Simulation summary

Task: estimate the DFT-r2SCAN result for AgPd2Mg3Y2Gd (space group Amm2, No. 38).
Answer: average volume per atom 22.3 Å³ per atom

Task: estimate the DFT-r2SCAN result for CaHf2N3 (space group P-3m1).
Answer: average volume per atom 12.4 Å³ per atom

Task: estimate the LAK result for In2Na2SiS6 (space group Cc, No. 9).
Answer: average volume per atom 25.4 Å³ per atom
As measured, In2Na2SiS6 (Cc) has a volume of 24.43 Å³/atom (293 K, diffraction).

Task: estimate the r2SCAN+rVV10 result for PdNbTiHf (space group Cmm2, No. 35).
Answer: average volume per atom 17.5 Å³ per atom

Q: What does r2SCAN+rVV10 give for Sc3SiSe2 (space group C2/c, No. 15)?
A: The average volume per atom is 20.3 Å³ per atom.

Q: What does r2SCAN+U give for CrCaCsF6 (space group Imma, No. 74)?
A: The average volume per atom is 17.3 Å³ per atom.

Task: estimate the DFT-PBEsol result for VCo2 (space group Fd-3m).
Answer: average volume per atom 11.0 Å³ per atom

Task: estimate the DFT-PBEsol result for Nb2V (space group I4/mmm, No. 139).
Answer: average volume per atom 16.0 Å³ per atom